GaBP2 in P-4m2
functional: PET-OMAD-S (machine-learned potential)
bulk modulus: 114 GPa

Ga4AsN3 in P-43m
functional: PET-OMAD-S (machine-learned potential)
bulk modulus: 132 GPa

NiZrBC in P4/nmm
functional: r²SCAN
bulk modulus: 227 GPa

Mo3Ni in Pm-3m
functional: MACE-MPA-0 (machine-learned potential)
bulk modulus: 254 GPa

TaP in I4_1md
functional: PET-OMAD-S (machine-learned potential)
bulk modulus: 202 GPa
measured: bulk modulus 225 GPa (synchrotron XRD in a diamond anvil cell)

Ti2BS in P63/mmc
functional: GGA-PBE
bulk modulus: 154 GPa

GaInN2 in P-4m2, under biaxial strain of +1% in the (110) plane
functional: GGA-PBEsol
bulk modulus: 153 GPa

NbTiC in R3m
functional: GGA-PBEsol
bulk modulus: 184 GPa

MgZnSe2 in P3m1
functional: PET-MAD-S 1.6+D3(BJ) (machine-learned potential)
bulk modulus: 55 GPa

BeMgO2 in Cm
functional: GGA-PBE
bulk modulus: 146 GPa

UB2O6 in C2
functional: r2SCAN+rVV10
bulk modulus: 56 GPa

WHfN in P3m1
functional: GGA-PBEsol
bulk modulus: 263 GPa

GaInPAs in R3m
functional: PET-OMAD-S (machine-learned potential)
bulk modulus: 63 GPa

B2 InPd
functional: MACE-MPA-0 (machine-learned potential)
bulk modulus: 105 GPa

Ta2LuCsO7 in R3
functional: r²SCAN
bulk modulus: 24 GPa

Heusler Ni2MnGe in Fm-3m
functional: r²SCAN
bulk modulus: 174 GPa

TlNdLi2 in Fm-3m
functional: r²SCAN
bulk modulus: 44 GPa

HfTi2CN2 in I4/mmm
functional: r²SCAN
bulk modulus: 269 GPa

TmNdS3 in P2_1/m
functional: r2SCAN+rVV10
bulk modulus: 87 GPa

GaAs, at p = 6 GPa
functional: GGA-PBEsol
bulk modulus: 97 GPa
measured: GaAs (F-43m) at ambient pressure: bulk modulus 75.3 GPa (298 K, adiabatic)

Cu2MoTi in P4mm
functional: EAM (force field)
remark: doubtful: it relaxed to a cell whose proportions differ from the given one's by over 8%
bulk modulus: 127 GPa

zinc-blende AlP in F-43m, +1.2% [110]/[001] shear strain
functional: GGA-PBEsol
bulk modulus: 87 GPa
measured: unstrained AlP (F-43m): bulk modulus 95 GPa

Ni2EuSi2 in I4/mmm
functional: r²SCAN
bulk modulus: 113 GPa

Ni2TlSbTe2 in P6_3/mmc, spin polarisation off
functional: r²SCAN
bulk modulus: 49 GPa